First-principles data

PBE gives cubic Ta3NiAl2C in Fd-3m a heat of formation of -0.59 eV/atom.
r²SCAN predicts that trigonal CaPt2O6 in P-31m has a maximum local magnetic moment of 0.31 μB, a net magnetization of 0.20 T, an absolute DOS spin polarization at EF of 99 % and a magnetic energy difference ΔE = E_other − EFM (lowest-energy other order) of 11.1 meV per magnetic atom.
DD-r²SCANH with spin-orbit coupling predicts that tetragonal LiLuO2 in I41/amd has a calculated band gap of 7.18 eV.
r²SCAN+U predicts that monoclinic NaAg3Fe2O6 in C2/m has a heat of formation of -1.03 eV/atom.
r²SCAN+rVV10 gives orthorhombic ErSeI in Pmmn a mean free path above which phonons carry half of the heat at room temperature (Boltzmann transport, r²SCAN) of 17.0 nm, an isotropic average of the lattice thermal conductivity tensor at room temperature without isotopic disorder (phonon Boltzmann equation, r2SCAN meta-GGA) of 2.77 W/mK, a Γ_4ph/Γ_total of heat-carrying phonons at room temperature (r2SCAN, BTE) of 16 % and a largest principal value of the lattice thermal conductivity tensor at room temperature from r²SCAN with van der Waals interactions of 4.3 W/mK.
r²SCAN+rVV10 predicts that Sb2C6PF9 in Pm has a bulk modulus of 48 GPa.
r²SCAN gives orthorhombic LuMgHfN3(011) in Imm2 a specific surface energy of 1.85 J m⁻².
MACE-MPA-0 (machine-learned potential) predicts that cubic NiCr2Se4 in Fd-3m (+0.75% [001] uniaxial strain) has a total energy per atom referenced to zero strain of 0.249 meV per atom and a uniaxial stress (tension positive) of 0.557 GPa.
r²SCAN gives RbKO in Pnma a pressure coefficient of the mean refractive index of 3.54 10⁻³ per GPa, a max. stress optical coefficient (SOC) of 2.94 per TPa, a maximum M2 (longitudinal acoustic mode) of 0.44 10⁻¹⁵ s³/kg and a maximum n⁷p²/(ρv) for Brillouin scattering of 12.8 10⁻⁹ m² s/kg.
PBE predicts that cubic NbMo in Pm-3m (m/n superlattice, m = 1, n = 1) has a V/N of 16.8 A^3/atom.
PBEsol predicts that orthorhombic ScCuBe4 in Cmmm has an electrical resistivity of a square nanowire 8 nm wide at room temperature of 17.3 μΩ-cm.
r²SCAN+rVV10 gives tetragonal Cs4UO5 in I4 a bulk modulus of 29 GPa.
PBE gives tetragonal CrHf2O6 in P42/mnm a net spin moment of 0.22 μ_B/atom.
r²SCAN predicts that trigonal K2Hg7 in P-3m1 has a net spin moment of 0.00 μ_B/atom.
PBEsol predicts that trigonal Ag2CuTi in P3m1 (remark: without LO-TO splitting) has a top zone-centre optical mode of 245 cm^-1.
PBEsol gives 3C-SiC in F-43m (remark: without LO-TO splitting) a top zone-centre optical mode of 786 cm^-1. Experiment gives it a highest zone-centre phonon of 797.5 cm⁻¹ (3C (zinc blende), 292 K, FTIR reflectance).